Simulation summary

PET-OMat-S (machine-learned potential) run on tetragonal ZrAl3 finished: mean atomic volume = 17 Å3/atom [observed: volume 17.26 Å³/atom (diffraction)]
DFT (r2SCAN) run on Tl2ZnPdF6 in P4/mmm finished: calculated direct gap Eg^dir = 1.88 eV, calculated Eg (with SOC) = 1.85 eV
r2SCAN shifted to the HSE06 gap run on LaBiO3 in P21/c finished: direct absorption edge (α = 1 μm⁻¹) = 3.41 eV, calculated E_onset − Eg = 0.48 eV, direct absorption edge (α = 10 μm⁻¹) = 3.95 eV, direct absorption coefficient at 589 nm = 0.00 per μm, ideal solar cell efficiency for a 0.5 μm thick absorber with direct absorption only = 1.6 %
WC run on Cd2HfZn3 in P4/mmm, on the lattice of Mg2HfZn3 finished: mean density of states in a window of roughly ±0.2 eV centred on EF = 0.311 states/eV per atom
r2SCAN with HSE06 band edges run on Hf2RhIrAs2 in Pm, carbon at the arsenic position, site 1b at 0.12 0.5 0.88, in the growth that favours it most (remark: further charges may be stable) finished: formation energy E_f of the defect with charge 0 for a Fermi level at the top of the valence band = 5.29 eV, formation energy E_f of the defect with charge -1 for a Fermi level at the top of the valence band = 5.42 eV
r2SCAN+rVV10 run on SrCa8Bi6 in R-3 finished: Ca–Bi nearest-neighbor distance = 3.11 Å, Sr–Bi nearest-neighbor distance = 3.50 Å
DFT (r2SCAN) run on CoNi9Zn2 in P4/mmm finished: average QTAIM charge of Co = 0.25 e, average QTAIM charge of Ni = -0.10 e, average QTAIM charge of Zn = 0.31 e
r2SCAN with HSE06 band edges run on LiAlGe in F-43m, germanium-on-aluminum antisite defect, in the growth that favours it most finished: ΔHf (EF = E_VBM + Eg/2) = 0.62 eV
r2SCAN with the gap of HSE06, with independent particles run on TiCoBi in F-43m finished: k (film, λ = 365 nm) = 2.74, optical constant n of the film at a wavelength of 365 nm = 3.25
r2SCAN+rVV10 run on Mg3AgSb3 in Cm finished: ΔEf = -0.3 eV atom⁻¹
DFT (r2SCAN) run on Ca4Ni3Zn in Pmm2 finished: width of the hyperbolic region = 0.00 eV, mean imaginary part of the interband dielectric function from 800 to 2500 nm = 32
r2SCAN+SOC run on LaHfN2 in R-3m finished: mean atomic volume = 14 Å3/atom
r2SCAN + SOC run on Se2S in P1, free holes (remark: The undoped crystal's own electrons and holes change the coefficient by 10 μV/K or more up to 10¹⁸ per cm³ at 900 K, and the second set's often at heavier doping and lower temperature too. Those values hang on the gap, and on giving electrons and holes the same relaxation time. r2SCAN usually makes a gap too narrow. HSE06 gives these bands a gap of 1.95 eV) finished: S at carrier concentration 1e+18 cm⁻³ and T = 600 K = 733 μV K⁻¹, S at carrier concentration 1e+19 cm⁻³ and T = 600 K = 535 μV K⁻¹, S at carrier concentration 1e+20 cm⁻³ and T = 600 K = 339 μV K⁻¹, S at carrier concentration 1e+21 cm⁻³ and T = 600 K = 158 μV K⁻¹
DFT (r2SCAN) run on Zr5Ge2Si2 in Cmce (remark: elastically unstable) finished: elastic constant C11 = 264 GPa, elastic constant C12 = 63.0 GPa, elastic constant C13 = 70.3 GPa, elastic constant C22 = 254 GPa, elastic constant C23 = 66.8 GPa, elastic constant C33 = 250 GPa
DFT (r2SCAN) run on Cr2Ni9Cu in P4/mmm finished: N(EF) = 0.99 per eV per atom
DFT (r2SCAN) run on RbNp2F11 in Ibam finished: effective mass of holes in the a direction = 6.5 m₀
r2SCAN+rVV10 run on RbBa4Sb3O in I4/mcm finished: K/G = 1.56, longitudinal sound velocity vL = 3.20 km s⁻¹, vt = 1.88 km s⁻¹, Debye sound velocity vD = 2.08 km s⁻¹, Debye temperature = 187 K, lower limit of lattice thermal conductivity = 0.35 W/m·K
hybrid DFT (HSE06) run on Na2C2 in I41/acd finished: calculated band gap = 4.7 eV
DFT (r2SCAN) run on Fe3B in Cmcm finished: interband part of Im ε(ω) at a photon energy of 0.5 eV = 66, interband part of Im ε(ω) at a photon energy of 0.75 eV = 40, interband part of Im ε(ω) at a photon energy of 1 eV = 31, interband part of Im ε(ω) at a photon energy of 1.25 eV = 27, interband part of Im ε(ω) at a photon energy of 1.5 eV = 24, interband part of Im ε(ω) at a photon energy of 2 eV = 21
DFT (r2SCAN) run on LiNb3O8 in P21/c finished: elastic constant C44 = 66.7 GPa, elastic constant C55 = 54.2 GPa, elastic constant C66 = 74.1 GPa, elastic constant C15 = -6.9 GPa, elastic constant C25 = -10.4 GPa, elastic constant C35 = -5.3 GPa
DFT (r2SCAN) run on Ho2UO6 in Immm finished: average QTAIM charge of Ho = 2.24 e, average QTAIM charge of U = 2.99 e, average QTAIM charge of O = -1.24 e
DFT (r2SCAN) run on BaHfS3 in Pnma finished: highest phonon frequency ω_max = 434 cm⁻¹, average phonon frequency = 168 cm⁻¹, θD (from mean phonon frequency) = 323 K, largest gap in the phonon spectrum = 68 cm⁻¹, zero-point vibrational energy = 31.3 meV/atom, cv at 298 K = 0.282 J/(g K)
DFT (r2SCAN) run on Y2Zr3Zn2 in R3m finished: PDOS(EF) of yttrium 4d orbitals per eV per atom of Y = 0.38, PDOS(EF) of zirconium 4d orbitals per eV per atom of Zr = 0.35, PDOS(EF) of zinc 3d orbitals per eV per atom of Zn = 0.007
DFT (PBEsol) run on AlVO4 in Fd-3m finished: direction-averaged hole mass mh (harmonic mean) = 1.411 m₀
hybrid DFT (HSE06) run on Ti2WB2 in P4/mbm finished: mean density of states in a window of roughly ±0.2 eV centred on EF = 0.346 states/eV per atom
r2SCAN with HSE06 band edges run on LiCa7Ge3H3 in Pnma, La on Ca's site, site 8d at 0.09 0.11 0.94, in the growth that favours it most finished: formation energy E_f of the defect with charge +1 for a Fermi level at the top of the valence band = -0.46 eV
DFT (r2SCAN) run on Mo2Mn3Co in R-3m finished: d ln M/d ln V = 2.30, K = 166 GPa
HSE06 + SOC run on In0.25Al0.0625Ga0.6875N/GaN interface, (10−10) orientation, at the in-plane lattice constant of GaN (remark: this method failed a lab check: barrier for holes) finished: band offset VBM(In0.25Al0.0625Ga0.6875N) − VBM(GaN) = 0.241 eV
DFT (r2SCAN) run on Fe2Co5 in P-1 finished: incompressibility = 201 GPa
DFT (r2SCAN) run on PtIn4 in I4/mmm finished: number of 5d electrons per platinum atom in filled states = 9.0, DOS-weighted average of E − EF over occupied Pt 5d states = -3.56 eV, number of 5s electrons per indium atom in filled states = 1.1, DOS-weighted average of E − EF over occupied In 5s states = -5.43 eV, number of 5p electrons per indium atom in filled states = 1.9, DOS-weighted average of E − EF over occupied In 5p states = -3.16 eV
DFT (r2SCAN) run on VPd6Cu in P4/mmm finished: mean atomic volume = 14 Å3/atom
r2SCAN+U run on K6Cu2O5 in C2/m finished: electric field gradient Vzz at Cu = 2.06 ×10²¹ V/m², asymmetry parameter of the electric field gradient at Cu = 0.32, absolute value of the nuclear quadrupole coupling constant of copper = 11.0 MHz, highest NQR transition frequency for Cu = 5.58 MHz